GaCrTiO6 (P42nm) by HSE06 => largest unsigned sphere-projected magnetic moment among chromium sites 1.04 μB
Hf3Zr2Si4 (P21/c), (100) surface by r²SCAN => γ_surf 1.82 J/m^2
AgCu2O4 (P-1), Cd substituting for Cu (site 1 of 2), 12.5% Cd by r²SCAN => density of states within about 0.4 eV of the Fermi energy 0.330 states/eV per atom
cubic CRh₃Sm (Pm-3m, cubic), p-type conduction by r2SCAN with spin–orbit coupling (remark: The undoped crystal's own electrons and holes change the coefficient by 10 μV/K or more up to 10²⁰ per cm³ at 300 K, up to 10²¹ at 600 K and up to 10²¹ at 900 K, and the second set's often at heavier doping and lower temperature too. Those values, of which some even have their sign reversed, hang on the overlap, and on giving electrons and holes the same relaxation time. r2SCAN can close a real gap. In the DFT code and without spin-orbit coupling, HSE06 gives these bands no gap) => peak relaxation-time-normalized power factor at 600 K 0.075 ×10¹⁰ W/(m K² s), peak relaxation-time-normalized power factor at 900 K 0.77 ×10¹⁰ W/(m K² s)
hexagonal MgScZn₄ (P6/mmm, hexagonal) by r²SCAN => interband contribution to ε2 at 0.5 eV 49, interband contribution to ε2 at 0.75 eV 23, interband contribution to ε2 at 1 eV 16, interband contribution to ε2 at 1.25 eV 17, interband contribution to ε2 at 1.5 eV 16, interband contribution to ε2 at 2 eV 17
orthorhombic Fe₄Si₂Zr (Pnnm, orthorhombic), double counting: fixed, bands: r2scan, kelvin: 600 by r2SCAN+DMFT at 600 K with a fixed double counting, paramagnetic => calculated paramagnetic-phase band gap from dynamical mean-field theory 0.0 eV, largest dynamically screened local magnetic moment along a single axis in the paramagnetic phase (DMFT) 1.10 μB, largest instantaneous local magnetic moment along one axis from DMFT 2.01 μB
tetragonal B₂GeHf₂Ru₅ (P4/mbm, tetragonal) by r²SCAN => Hf 5d projected DOS at the Fermi level (states/eV per Hf atom) 0.28, Ru 4d projected DOS at the Fermi level (states/eV per Ru atom) 0.46, Ge 4s projected DOS at the Fermi level (states/eV per Ge atom) 0.006, Ge 4p projected DOS at the Fermi level (states/eV per Ge atom) 0.11, B 2p projected DOS at the Fermi level (states/eV per B atom) 0.071
LaPdSn2 (Cmcm), (131) surface, ending in Pd over Sn by r²SCAN => directionally averaged tensile surface stress 0.9 N/m
amorphous In₀.₄Sn₀.₃₄Si₀.₂₆O₁.₈ by r2SCAN+rVV10 (remark: a learned potential made the glass; this method failed its lab check; its conductivities tend to be low) => Allen–Feldman κ at 600 K 0.767 W/m-K
tetragonal Nb₂NiRuSn₂ (I-42d, tetragonal) by r²SCAN => isotropic average of the electronic dielectric tensor 24.43
rhombohedral C₄F₆ (R-3m, rhombohedral), at 6 GPa by LDA => mean atomic volume 9.8 A^3/atom
CuCd(SeO3)2 (P21/c) by r2SCAN+U => average QTAIM charge of Cu 1.26 e, average QTAIM charge of Cd 1.41 e, average QTAIM charge of Se 2.06 e, average QTAIM charge of O -1.13 e
orthorhombic C₂SiZr₄ (Cmcm, orthorhombic) by isotropic Eliashberg theory in r2SCAN => isotropic Eliashberg Tc (r2SCAN, SOC-corrected where applicable) 0.9 K
rhombohedral CdMnSe₂ (R-3m, rhombohedral), on the lattice of MnHgSe2 by PBEsol => density of states within about 0.2 eV of the Fermi energy 0.501 states/eV per atom, mean Fermi velocity ⟨vF⟩ 3.871 10⁵ m/s, spin polarization ratio near the Fermi energy -29.57 %, maximum spin magnetic moment on a single atom 2.654 μB
LiCr5Se8 (Cm) by HSE06 => calculated E_gap 1.02 eV
CuScZrS4 (Imma) by HSE06 => calculated E_gap 0.75 eV
tetragonal As₄BeCdSi₂ (I-4, tetragonal) by r²SCAN => F_vib including zero-point energy at 50 K 44 meV per atom, F_vib including zero-point energy at 100 K 41 meV per atom, F_vib including zero-point energy at 200 K 27 meV per atom, F_vib including zero-point energy at 298 K 2 meV per atom, F_vib including zero-point energy at 600 K -112 meV per atom, F_vib including zero-point energy at 1000 K -322 meV per atom
rhombohedral BeMoN₄W (R3m, rhombohedral) by r²SCAN => magnetization M 0.00 μB per atom
Rh(111) on Pb-ended PbTiO3(100) (tetragonal perovskite structure) by r2SCAN+rVV10 with HSE06 band edges => Ec − EF at the interface 1.52 eV
inverse spinel nickel gallate (Imma, orthorhombic), at 300 K by r2SCAN+U => ω at 50% κph accumulation 73 cm-1, ω at 90% κph accumulation 168 cm-1
Fe6CoGe (R-3m) by r2SCAN+DMFT at 600 K with a fixed double counting, paramagnetic => calculated paramagnetic-phase band gap from dynamical mean-field theory 0.0 eV, largest instantaneous local magnetic moment along one axis from DMFT 2.51 μB, largest dynamically screened local magnetic moment along a single axis in the paramagnetic phase (DMFT) 2.14 μB
cubic Al₅O₁₂Sc₃ (Ia-3d, cubic) by r²SCAN => bulk elastic modulus 194 GPa
hexagonal Ga₂La₆Pd (P-62m, hexagonal) by r²SCAN => bulk elastic modulus 49 GPa
rhombohedral CdInSSb (R3m, rhombohedral), electron carriers by r2SCAN with spin–orbit coupling (remark: The undoped crystal's own electrons and holes change the coefficient by 10 μV/K or more up to 10¹⁹ per cm³ at 300 K, up to 10¹⁹ at 600 K and up to 10²⁰ at 900 K, and the second set's often at heavier doping and lower temperature too. Those values, of which some even have their sign reversed, hang on the gap, and on giving electrons and holes the same relaxation time. r2SCAN usually makes a gap too narrow. HSE06 gives these bands a gap of 0.04 eV) => thermoelectric power at 900 K and a carrier density of 1e+18 cm⁻³ -3 μV K⁻¹, thermoelectric power at 900 K and a carrier density of 1e+19 cm⁻³ -27 μV K⁻¹, thermoelectric power at 900 K and a carrier density of 1e+20 cm⁻³ -86 μV K⁻¹
triclinic In₂SSe₃Zn (P1, triclinic) by r2SCAN+rVV10 => elastic stiffness C24 2.5 GPa, elastic stiffness C25 0.0 GPa, elastic stiffness C26 -2.2 GPa, elastic stiffness C34 2.6 GPa, elastic stiffness C35 2.7 GPa, elastic stiffness C36 -0.9 GPa
tetragonal EuIr₂Si₂ (I4/mmm, tetragonal) by r2SCAN+D3 => mean atomic volume 16.8 A^3/atom [lab value: volume = 16.78 Å³/atom (diffraction)]
TiReS3Se (P3m1) by rVV10 => wavenumber of the lowest-lying optical phonon at the Brillouin zone centre (negative if imaginary) 29.66 cm-1
tetragonal AuIn₂Sc₃ (P4/mmm, tetragonal), gallium-for-indium substitution (Ga_In), 1 in 8 by r²SCAN => density of states within about 0.4 eV of the Fermi energy 0.733 states/eV per atom
Ag3In8Ga (C2) by PBEsol => bulk elastic modulus 58 GPa
orthorhombic In₂IrLa₃ (Cmmm, orthorhombic) by r²SCAN => mean atomic volume 30.7 A^3/atom
rhombohedral Se₈SrZr₄ (R-3m, rhombohedral) by r2SCAN+rVV10 => reflectivity (450 nm) 24 %, reflectivity (550 nm) 38 %, reflectivity (633 nm) 30 %, reflectivity (650 nm) 30 %
Ba2PtSe (P4/mmm) by r2SCAN+rVV10 => modulus of elasticity in shear 21.7 GPa, Young's modulus of elasticity 55.4 GPa, transverse contraction ratio 0.27, density ρ 6.68 g/cm^3, bulk modulus (K) 41.0 GPa, A^U 1.4